[PET-OMat-S (machine-learned potential)] SrIn6Ga2 (No. 123), neutral In-on-Sr antisite defect, 36-atom cell, from the pure elements (remark: doubtful: it relaxed to a cell whose proportions differ from the given one's by over 8%): ΔEf = 1.89 eV
[DFT-r2SCAN] Ca2Pt2Si (Fdd2): formation energy per atom = -1.09 eV/atom
[r2SCANh] CaSnSiO5 (C2/c): net magnetic moment μ = 0.00 Bohr magnetons per atom
[HSE06 with spin–orbit coupling] junction between InAs1−xSbx (x = 0.1875) and InAs1−xSbx (x = 0.0625), strained to InAs (110): Ec(InAs0.9375Sb0.0625) - Ec(InAs0.8125Sb0.1875) = -0.080 eV, Ev(InAs0.8125Sb0.1875) - Ev(InAs0.9375Sb0.0625) = 0.164 eV, theoretical band gap of InAs0.8125Sb0.1875 = 0.136 eV, theoretical band gap of InAs0.9375Sb0.0625 = 0.221 eV
[r2SCAN+rVV10 with HSE06 band edges] RbLuO2 (0001) [R-3m] grown on tungsten diselenide (0001) [P6_3/mmc]: Ev(RbLuO2) - Ev(WSe2) = 0.457 eV, Ec(RbLuO2) - Ec(WSe2) = 4.21 eV
[DFT-r2SCAN] Ca4LaAg5 (P4/mmm): interband contribution to ε2 at 3 eV = 4.8, interband contribution to ε2 at 5 eV = 3.4
[r2SCAN+rVV10] Zr2Te2Se (P-3m1): monolayer thickness t (top to bottom atomic plane) = 6.62 angstrom, layer strain upon isolation from the bulk = 0.0 %, interlayer distance in the bulk crystal = 10.00 angstrom, minimum interlayer atom–atom distance = 4.06 angstrom
[DFT-r2SCAN] ordered In0.5Al0.5F3 (No. 148): F_vib including zero-point energy at 50 K = 61 meV/atom, F_vib including zero-point energy at 100 K = 59 meV/atom, F_vib including zero-point energy at 200 K = 49 meV/atom, F_vib including zero-point energy at 298 K = 31 meV/atom, F_vib including zero-point energy at 600 K = -62 meV/atom, F_vib including zero-point energy at 1000 K = -240 meV/atom
[DFT-HSE06] In2V2O7 (No. 8), (110) face, O termination above O and V, from the bulk band edges: surface ionisation energy = 7.33 eV
[HSE06+D3(BJ)] rhombohedral bismuth triselenide (No. 166), -1.5% uniaxial strain along [0001]: atomic volume = 27.1 Å^3/atom; vs measured: unstrained Bi2Se3 (R-3m): volume 28.38 Å³/atom (diffraction)
[r2SCAN+rVV10 shifted to the HSE06 gap] Rb3CePu2S6 (No. 12): energy at which direct absorption first reaches 10 per micrometre = 3.86 eV, direct-transition absorption coefficient α(589 nm) = 0.00 per μm, maximum theoretical PV efficiency for a 0.5-micrometer-thick absorber (direct absorption only) = 6.5 %
[DFT-r2SCAN] hexagonal samarium(III) phosphate: largest squared electromechanical coupling factor for thickness-shear vibration = 0.0 %, maximum e31,f = 0.04 C/m², maximum energy harvesting figure of merit = 0.03 GPa